First-principles data

RPBE predicts that LaB6 (Pm-3m) has a volume of 10 Å³/atom. In experiments on it, the volume is 10.26 Å³/atom (diffraction).

HSE06+D3 predicts that tavorite LiV(PO4)F (element: Li) has a mean Li–host binding energy of 4.07 eV, a mean deinsertion voltage from the starting composition to the Li-free host of 4.07 V, a ΔV/V_0 on Li insertion (V_0 = volume of the Li-free host) of 7.6 % and a calculated band gap after complete Li removal of 2.87 eV.

HSE06 gives MgY2B6 (P6/mmm) a c33 of 362.2 GPa, a c44 of 137.2 GPa, a ν_VRH of 0.139, a longitudinal sound velocity v_l (polycrystalline) of 9.276 km s⁻¹, a v_t (polycrystal) of 6.006 km s⁻¹ and a Θ_D (elastic) of 874.3 K.

r2SCAN gives Ti2AsS (P-6m2) a bulk modulus B_0 of 131 GPa.

r²SCAN with HSE06's shift gives amorphous Ge39Sb27Se34 (at.%) (remark: a learned potential made the glass; this method failed a lab check: Tauc gap, between like materials) a calculated Tauc gap of 0.408 eV.

r²SCAN+rVV10 predicts that TlAlBr4 (P2/c) has an EFG tensor eigenvalue V_zz for Al of -0.32 ×10²¹ V/m², an Al-site field-gradient asymmetry parameter of 0.24, an Al quadrupolar coupling constant C_Q (absolute value) of 1.12 MHz and a highest ν_NQR(Al) of 0.333 MHz.

r2SCAN gives Ag3PO4 (Pmn21) a largest phonon frequency in the Brillouin zone of 1064 cm⁻¹, a highest LO phonon frequency at Γ of 1062 cm⁻¹, a phonon band center of 340 cm⁻¹, a Debye characteristic temperature from the first moment of the phonon spectrum of 653 K, a max. phononic bandgap width of 366 cm⁻¹ and a zero-point energy of 63.3 meV per atom.

r2SCAN gives Cs3TlSc2Te6(010) surface (C2/c) a surface energy of 0.1 J m-2.

r²SCAN+rVV10 gives the (010) surface of Sb17S27 (P1) (ending in Sb (out of Sb3S3) over 3 S (out of 4 S) and Sb and, on the other side, ending in S (out of 4 S) over Sb2S3 (out of Sb3S3) and Sb) a mean E_surf of 0.32 J m-2 and an average isotropic surface stress (positive = tensile) of -0.1 N/m.

r²SCANh gives Cu2TiO3 (C2/m) a total magnetic moment per atom of 0.0 μ_B/atom.

r2SCAN predicts that Sc2Co3Ru (P63/mmc) has a Curie–Weiss θ of 1400 K.

r²SCAN with HSE06 band edges gives a Mg substitutional on Al (Mg_Al) in Li3AlN2 (Ia-3) (in the growth that favours it most) (remark: further charges may be stable) a formation energy (E_F = E_g/2) of 0.31 eV.